Computed values

rhombohedral BeHgS$_{2}$ (R3m, rhombohedral)
functional: r²SCAN
softest optical mode frequency at q = 0 (negative if unstable): 55.24 cm⁻¹
orientation-averaged linear thermal expansion coefficient α$_{L}$(300 K): 8.743 ppm/K
linear thermal expansion coefficient perpendicular to the c axis at 300 K: 13.70 ppm/K
CTE ∥ c at 300 K: -1.179 ppm/K
average Grüneisen parameter at 300 K: 0.971
isobaric heat capacity at 300 K: 87.12 J/(mol K)

4H-SiC (P6$_{3}$mc, hexagonal), initial space group P63mc
functional: r²SCAN
softest optical mode frequency at q = 0 (negative if unstable): 200.3 cm⁻¹
orientation-averaged linear thermal expansion coefficient α$_{L}$(300 K): 2.297 ppm/K
linear thermal expansion coefficient perpendicular to the c axis at 300 K: 2.251 ppm/K
CTE ∥ c at 300 K: 2.391 ppm/K
average Grüneisen parameter at 300 K: 0.733
isobaric heat capacity at 300 K: 26.66 J/(mol K)
measured: linear thermal expansion coefficient 4 10⁻⁶/K (4H), linear thermal expansion coefficient 4.2 10⁻⁶/K (4H, in the basal plane), linear thermal expansion coefficient 4.68 10⁻⁶/K (4H, along c), heat capacity 27.6 J/(mol K) (4H, 298 K); SiC (phase not stated): Grüneisen parameter 0.76 (300 K)

hexagonal RbI (P6$_{3}$/mmc, hexagonal)
functional: GGA-PBEsol
softest optical mode frequency at q = 0 (negative if unstable): 47.63 cm⁻¹
orientation-averaged linear thermal expansion coefficient α$_{L}$(300 K): 41.73 ppm/K
linear thermal expansion coefficient perpendicular to the c axis at 300 K: 42.06 ppm/K
CTE ∥ c at 300 K: 41.06 ppm/K
average Grüneisen parameter at 300 K: 1.609
isobaric heat capacity at 300 K: 52.54 J/(mol K)
measured: RbI (Fm-3m): linear thermal expansion coefficient 41.5 10⁻⁶/K (300 K), heat capacity 51.6 J/(mol K) (283 K); RbI (NaCl type, Fm-3m): linear thermal expansion coefficient 43 10⁻⁶/K, linear thermal expansion coefficient 40.7 10⁻⁶/K; RbI (rock salt, Fm-3m): Grüneisen parameter 1.511 (single crystal, 298 K)

orthorhombic AgPdO$_{2}$ (Pmmm, orthorhombic)
functional: GGA-PBEsol
softest optical mode frequency at q = 0 (negative if unstable): 116.0 cm⁻¹
orientation-averaged linear thermal expansion coefficient α$_{L}$(300 K): 5.821 ppm/K
average Grüneisen parameter at 300 K: 0.921
isobaric heat capacity at 300 K: 82.52 J/(mol K)
S(298.15 K): 96.92 J/(mol K)

BaAgSb (P-6m2)
functional: r²SCAN
softest optical mode frequency at q = 0 (negative if unstable): 67.08 cm⁻¹
orientation-averaged linear thermal expansion coefficient α$_{L}$(300 K): 15.59 ppm/K
linear thermal expansion coefficient perpendicular to the c axis at 300 K: 13.04 ppm/K
CTE ∥ c at 300 K: 20.70 ppm/K
average Grüneisen parameter at 300 K: 1.552
isobaric heat capacity at 300 K: 75.27 J/(mol K)

Y2Se3 (C2/m)
functional: PET-OMAD-S (machine-learned potential)
softest optical mode frequency at q = 0 (negative if unstable): 73.11 cm⁻¹
orientation-averaged linear thermal expansion coefficient α$_{L}$(300 K): 11.22 ppm/K
average Grüneisen parameter at 300 K: 0.936
isobaric heat capacity at 300 K: 121.05 J/(mol K)
S(298.15 K): 189.65 J/(mol K)

cubic PdBi$_{2}$ (Pa$\bar{3}$, cubic)
functional: GGA-PBEsol
softest optical mode frequency at q = 0 (negative if unstable): 31.38 cm⁻¹
orientation-averaged linear thermal expansion coefficient α$_{L}$(300 K): 11.96 ppm/K
average Grüneisen parameter at 300 K: 1.874
isobaric heat capacity at 300 K: 75.63 J/(mol K)
S(298.15 K): 143.79 J/(mol K)

L12 YAl$_{3}$ (Pm$\bar{3}$m, cubic)
functional: r²SCAN
softest optical mode frequency at q = 0 (negative if unstable): 179.2 cm⁻¹
orientation-averaged linear thermal expansion coefficient α$_{L}$(300 K): 13.27 ppm/K
average Grüneisen parameter at 300 K: 1.639
isobaric heat capacity at 300 K: 93.40 J/(mol K)
S(298.15 K): 106.44 J/(mol K)

tetragonal Mg$_{3}$BN$_{3}$ (P4/mmm, tetragonal)
functional: PET-OMAD-S (machine-learned potential)
softest optical mode frequency at q = 0 (negative if unstable): 162.8 cm⁻¹
orientation-averaged linear thermal expansion coefficient α$_{L}$(300 K): 8.496 ppm/K
linear thermal expansion coefficient perpendicular to the c axis at 300 K: 14.57 ppm/K
CTE ∥ c at 300 K: -3.659 ppm/K
average Grüneisen parameter at 300 K: 1.117
isobaric heat capacity at 300 K: 125.09 J/(mol K)

monoclinic SnPtO$_{4}$ (P2/m, monoclinic)
functional: r²SCAN
softest optical mode frequency at q = 0 (negative if unstable): 65.52 cm⁻¹
orientation-averaged linear thermal expansion coefficient α$_{L}$(300 K): 5.662 ppm/K
average Grüneisen parameter at 300 K: 1.363
isobaric heat capacity at 300 K: 108.78 J/(mol K)
S(298.15 K): 104.58 J/(mol K)

In3PAs2 (Imm2)
functional: r²SCAN
softest optical mode frequency at q = 0 (negative if unstable): 56.48 cm⁻¹
orientation-averaged linear thermal expansion coefficient α$_{L}$(300 K): 5.179 ppm/K
average Grüneisen parameter at 300 K: 0.673
isobaric heat capacity at 300 K: 140.64 J/(mol K)
S(298.15 K): 216.78 J/(mol K)

rhombohedral GaAlSe$_{3}$ (R3c, rhombohedral)
functional: PET-OMAD-S (machine-learned potential)
softest optical mode frequency at q = 0 (negative if unstable): 77.21 cm⁻¹
orientation-averaged linear thermal expansion coefficient α$_{L}$(300 K): 11.93 ppm/K
average Grüneisen parameter at 300 K: 1.446
isobaric heat capacity at 300 K: 119.20 J/(mol K)
S(298.15 K): 170.60 J/(mol K)

Sr2BiI (R-3m)
functional: GGA-PBEsol
softest optical mode frequency at q = 0 (negative if unstable): 49.41 cm⁻¹
orientation-averaged linear thermal expansion coefficient α$_{L}$(300 K): 25.00 ppm/K
average Grüneisen parameter at 300 K: 1.620
isobaric heat capacity at 300 K: 101.96 J/(mol K)
S(298.15 K): 206.68 J/(mol K)

rhombohedral BiInO$_{3}$ (R3c, rhombohedral)
functional: GGA-PBEsol
softest optical mode frequency at q = 0 (negative if unstable): 84.50 cm⁻¹
orientation-averaged linear thermal expansion coefficient α$_{L}$(300 K): 6.942 ppm/K
average Grüneisen parameter at 300 K: 0.847
isobaric heat capacity at 300 K: 106.10 J/(mol K)
S(298.15 K): 128.80 J/(mol K)

tetragonal ordered GaP$_{0.25}$As$_{0.5}$Sb$_{0.25}$ (I$\bar{4}$, tetragonal)
functional: r²SCAN
softest optical mode frequency at q = 0 (negative if unstable): 78.89 cm⁻¹
orientation-averaged linear thermal expansion coefficient α$_{L}$(300 K): 6.253 ppm/K
average Grüneisen parameter at 300 K: 0.773
isobaric heat capacity at 300 K: 46.26 J/(mol K)
S(298.15 K): 63.66 J/(mol K)

cubic Mg$_{3}$Ca (Pm$\bar{3}$m, cubic)
functional: PET-OMAD-S (machine-learned potential)
softest optical mode frequency at q = 0 (negative if unstable): 141.7 cm⁻¹
orientation-averaged linear thermal expansion coefficient α$_{L}$(300 K): 25.51 ppm/K
average Grüneisen parameter at 300 K: 1.496
isobaric heat capacity at 300 K: 98.56 J/(mol K)
S(298.15 K): 139.72 J/(mol K)

alpha-cristobalite SiO$_{2}$
functional: GGA-PBEsol
softest optical mode frequency at q = 0 (negative if unstable): 45.13 cm⁻¹
orientation-averaged linear thermal expansion coefficient α$_{L}$(300 K): 28.29 ppm/K
linear thermal expansion coefficient perpendicular to the c axis at 300 K: 22.06 ppm/K
average Grüneisen parameter at 300 K: 0.628
isobaric heat capacity at 300 K: 46.14 J/(mol K)
S(298.15 K): 47.25 J/(mol K)
measured: linear thermal expansion coefficient 12.5 10⁻⁶/K (α-cristobalite, 293 to 373 K), heat capacity 45 J/(mol K) (low cristobalite, 298 K), standard entropy 10.2 cal/(mol K) (α cristobalite, 298 K); SiO2 (quartz, P3121): Grüneisen parameter 0.68

monoclinic Ga$_{2}$O$_{3}$
functional: GGA-PBEsol
softest optical mode frequency at q = 0 (negative if unstable): 105.6 cm⁻¹
orientation-averaged linear thermal expansion coefficient α$_{L}$(300 K): 5.080 ppm/K
average Grüneisen parameter at 300 K: 0.875
isobaric heat capacity at 300 K: 93.55 J/(mol K)
S(298.15 K): 89.95 J/(mol K)
measured: linear thermal expansion coefficient 7 10⁻⁶/K, heat capacity 91.8 J/(mol K) (298 K), standard entropy 20.23 cal/(mol K) (298 K)

orthorhombic ordered Mg$_{0.5}$Cd$_{0.5}$O (Pmmn, orthorhombic)
functional: r²SCAN
softest optical mode frequency at q = 0 (negative if unstable): 97.25 cm⁻¹
orientation-averaged linear thermal expansion coefficient α$_{L}$(300 K): 11.81 ppm/K
average Grüneisen parameter at 300 K: 1.830
isobaric heat capacity at 300 K: 42.06 J/(mol K)
S(298.15 K): 42.80 J/(mol K)

monoclinic GaAl$_{3}$PN$_{3}$ (Pm, monoclinic)
functional: GGA-PBEsol
softest optical mode frequency at q = 0 (negative if unstable): 146.9 cm⁻¹
orientation-averaged linear thermal expansion coefficient α$_{L}$(300 K): 3.491 ppm/K
average Grüneisen parameter at 300 K: 0.673
isobaric heat capacity at 300 K: 142.96 J/(mol K)
S(298.15 K): 121.04 J/(mol K)

BaWO4 (I41/amd)
functional: GGA-PBEsol
softest optical mode frequency at q = 0 (negative if unstable): 56.99 cm⁻¹
average Grüneisen parameter at 300 K: 0.446
isobaric heat capacity at 300 K: 117.54 J/(mol K)
S(298.15 K): 164.88 J/(mol K)
measured: BaWO4 (I41/a): heat capacity 133.8 J/(mol K) (298 K), standard entropy 154.1 J/(mol K) (298 K)

cubic Sc$_{4}$As$_{3}$Se (Pm$\bar{3}$m, cubic)
functional: r²SCAN
softest optical mode frequency at q = 0 (negative if unstable): 104.2 cm⁻¹
orientation-averaged linear thermal expansion coefficient α$_{L}$(300 K): 10.89 ppm/K
average Grüneisen parameter at 300 K: 1.593
isobaric heat capacity at 300 K: 190.80 J/(mol K)
S(298.15 K): 240.24 J/(mol K)

orthorhombic SrInCuS$_{3}$ (Cmcm, orthorhombic)
functional: GGA-PBEsol
softest optical mode frequency at q = 0 (negative if unstable): 45.62 cm⁻¹
orientation-averaged linear thermal expansion coefficient α$_{L}$(300 K): 18.86 ppm/K
average Grüneisen parameter at 300 K: 1.715
isobaric heat capacity at 300 K: 145.20 J/(mol K)
S(298.15 K): 218.82 J/(mol K)

orthorhombic TaMoRuPt (Pmmm, orthorhombic)
functional: GGA-PBEsol
softest optical mode frequency at q = 0 (negative if unstable): 116.4 cm⁻¹
orientation-averaged linear thermal expansion coefficient α$_{L}$(300 K): 6.959 ppm/K
average Grüneisen parameter at 300 K: 2.277
isobaric heat capacity at 300 K: 98.52 J/(mol K)
S(298.15 K): 140.04 J/(mol K)